Computed values

| compound | symmetry | system | functional | result | experimental value |
|---|---|---|---|---|---|
| Ge2SiO4(BO3) | P2, monoclinic | - | r2SCAN+rVV10 | V/N 15 Å3/atom | - |
| Li4HgP2 | R-3m, rhombohedral | - | r2SCAN+rVV10 | density ρ 3.67 g cm⁻³; energy relative to competing phases 22 meV/atom; cohesive energy (E_coh) 2.65 eV/atom | - |
| BeTiB | P-6m2, hexagonal | (11-20) facet, 9.8 Å thick film | PBE | avg. NN distance r_NN 2.020 angstrom; slab thickness d between the centres of the outermost atoms 8.390 angstrom; separation of the closest pair of atoms 1.817 angstrom | - |
| Mn2FeNi2 | I4/mmm | - | r2SCAN | net magnetization 0.0 μB per atom | - |
| Cs2Rb3AgSb2 | R-3m, rhombohedral | - | HSE06 | computed bandgap 1.5 eV | - |
| Li15SnSb2 | P-3m1 | - | r2SCAN | ρ_ph(300 K) along the best-conducting direction (r2SCAN) 24.30 μΩ cm; maximum-to-minimum directional resistivity ratio from the r²SCAN functional 2.87; r2SCAN electron-phonon resistivity at 77 K in the Ziman approximation 3.84 μΩ cm; phonon-limited temperature coefficient of resistivity α (r2SCAN, 300 K) 0.39 % per K; Drude relaxation time at 300 K (r2SCAN) 19.5 fs; plasma energy ħω_p (r2SCAN) 2.84 eV | - |
| rock-salt sodium bromide | Fm-3m, cubic | - | PBEsol | computed bandgap 4.1 eV | band gap 7.1 eV |
| Na2HgO2 | I4/mmm, tetragonal | - | r2SCAN | ΔE_f -1.2 eV/atom | - |
| MgAu2O6 | P-31m | - | r2SCAN+rVV10 | net magnetization 0.0 μB per atom | - |
| EuGe2-type calcium disilicide | - | - | vdW-DF-C09 | density of states within about 0.2 eV of the Fermi energy 0.183 states/eV per atom; mean Fermi speed 6.457 10⁵ m/s; energy difference ΔE with respect to the R-3m phase 4.50 meV/atom | - |
| Y2ZrH8 | R-3m | - | anisotropic Eliashberg theory in r2SCAN | anisotropic Eliashberg T_c (r2SCAN) 0.6 K | - |
| K2TcBr6 | Fm-3m | - | r2SCAN | density ρ 3.84 g cm⁻³; energy relative to competing phases 7 meV/atom; cohesive energy (E_coh) 3.05 eV/atom | - |
| monoclinic sodium carbonate | - | - | r2SCAN | density ρ 2.61 g cm⁻³; energy relative to competing phases -234 meV/atom; cohesive energy (E_coh) 4.92 eV/atom | density 2.5 g/cm³ (298 K), cohesive energy 2809.5 kJ/mol (enthalpy of atomisation at 298.15 K) |
| hcp rhenium | - | at a pressure of 5 GPa | optB88-vdW | density of states within about 0.2 eV of the Fermi energy 0.811 states/eV per atom; direction-averaged Drude plasma frequency 7.723 eV; in-plane Drude plasma frequency 7.104 eV; ω_p ∥ c 8.833 eV; ρ_0λ averaged over transport directions 5.771 10⁻¹⁶ Ω m²; ab-plane ρ × λ 6.783 10⁻¹⁶ Ω m² | - |
| KBiGeS4 | P2_1/c, monoclinic | - | DD-RSH-CAM with spin-orbit coupling | computed bandgap 2.6 eV | - |
| CsReBr4 | P4/mmm, tetragonal | - | r2SCAN | maximum magnetic moment on an individual atom 0.69 μB; μ_0M_s 0.00 T; energy of the lowest non-ferromagnetic order relative to the ferromagnetic state -134 meV per magnetic atom | - |
| TiWIrCu | P4mm | - | PBEsol | density of states within about 0.2 eV of the Fermi energy 0.713 states/eV per atom; mean Fermi speed 2.545 10⁵ m/s; direction-averaged Drude plasma frequency 3.552 eV; in-plane Drude plasma frequency 3.803 eV; ω_p ∥ c 2.989 eV; ρ_0λ averaged over transport directions 12.71 10⁻¹⁶ Ω m² | - |
| Cu5Zn4Ga | C2/m, monoclinic | - | r2SCAN | spectral bandwidth of optical hyperbolicity 0.00 eV; C*_ab 11; L* value 76; a* 10; b* (yellowness/blueness) -3; smallest eigenvalue of the plasma frequency tensor 8.86 eV | - |
| TlAu(CN)4 | C2/m, monoclinic | - | r2SCAN | net magnetization 0.0 μB per atom | - |
| FeTcO4 | C2/m, monoclinic | - | r2SCAN+U | V/N 11 Å3/atom | - |
| TbNi2Sn2 | P4/nmm, tetragonal | - | r2SCAN | density ρ 8.93 g cm⁻³; total density of states (TDOS) at E_F 0.54 per eV per atom | - |
| NaScS2 | R-3m | - | PBEsol | lattice parameter a 3.723 angstrom; c lattice constant 19.65 angstrom; density ρ 2.790 g cm⁻³; avg. NN distance r_NN 2.642 angstrom; mean bond length at the Sc site for 6-fold coordination 2.576 angstrom | a = 3.751, c = 19.744 Å (α-NaFeO2 type) |
| CdHgZnSe3 | P3m1 | - | SCAN | hole effective mass m_h* harmonically averaged over directions 0.110 m0 | - |
| KNaTa2O6 | R-3, rhombohedral | - | r2SCAN | compression modulus 86 GPa | - |